DFT results

Task: estimate the r2SCAN+rVV10 result for CsK2GaSb2 in Ibam.
Answer: volume 39.7 Å³/atom

Q: What does r2SCAN give for Mn4C in Pm-3m?
A: The volume is 12.8 Å³/atom.

Task: estimate the r2SCAN result for trigonal Cu2IrMg3 in P-3m1.
Answer: volume 14.9 Å³/atom

Task: estimate the BLYP result for trigonal GaCo2Ge2 in P-3m1.
Answer: volume 15.0 Å³/atom

Q: What does BEEF-vdW give for tetragonal MoWLu2 in P4mm?
A: The volume is 21.8 Å³/atom.

Q: What does r2SCAN give for BaAgTe2 in P4/nmm?
A: The volume is 32.0 Å³/atom.

Task: estimate the vdW-DF3-opt2 result for orthorhombic PbB4O7 in Pmn21.
Answer: volume 8.6 Å³/atom
In experiments on it, the volume is 8.58 Å³/atom (293 K, diffraction).

Q: What does r2SCAN+rVV10 give for orthorhombic Sn2TlCsF6 in Amm2?
A: The volume is 20.3 Å³/atom.

Q: What does HSE06 give for hexagonal Y2TlCsSe4 in P-6m2?
A: The volume is 30.8 Å³/atom.

Task: estimate the PBEsol result for tetragonal ZnFe3 in P4/mmm (remark: doubtful: it relaxed to a cell whose proportions differ from the given one's by over 8%).
Answer: volume 11.0 Å³/atom

Task: estimate the PBEsol result for triclinic Zn3Mg2S2O3 in P1.
Answer: volume 14.7 Å³/atom

Task: estimate the AM05 result for tetragonal Li2CN2 in I4/mmm.
Answer: volume 12.4 Å³/atom
As measured, it has a volume of 11.78 Å³/atom (diffraction).

Q: What does PET-OMat-S (machine-learned potential) give for orthorhombic NiPt2Y2 in Immm?
A: The volume is 20.0 Å³/atom.

Q: What does r2SCAN give for orthorhombic Ni8FeGe2 in Immm?
A: The volume is 11.5 Å³/atom.

Q: What does r2SCAN give for orthorhombic CSi5 in C222 ((010)-plane biaxial strain: +3%)?
A: The volume is 16.9 Å³/atom.

Task: estimate the PBEsol result for K2PdH6 in Fm-3m.
Answer: volume 14.7 Å³/atom

Task: estimate the r2SCAN result for trigonal MgBaO2 in P3121.
Answer: volume 17.0 Å³/atom

Task: estimate the r2SCAN+rVV10 result for hexagonal AgCaSb in P63mc.
Answer: volume 24.6 Å³/atom
Experiment gives AgCaSb (Pnma) a volume of 24.75 Å³/atom (diffraction).

Q: What does r2SCAN+rVV10 give for TaMn4Os in F-43m?
A: The volume is 12.1 Å³/atom.

Task: estimate the PET-OMat-S+D3(BJ) (machine-learned potential) result for trigonal Sn2ZrS4Se2 in P3m1 (pressure: 2 GPa).
Answer: volume 22.1 Å³/atom

Task: estimate the r2SCAN+D3(BJ) result for PdGeSe4 in P2/m (+3% biaxial strain in the (100) plane).
Answer: volume 22.9 Å³/atom

Task: estimate the optPBE-vdW result for trigonal Al4Ga4P5As3 in P3m1.
Answer: volume 22.1 Å³/atom

Task: estimate the r2SCAN result for orthorhombic CoNbGe in Pnma.
Answer: volume 14.0 Å³/atom

Q: What does r2SCAN give for orthorhombic CuIrNi2 in Cmmm?
A: The volume is 11.8 Å³/atom.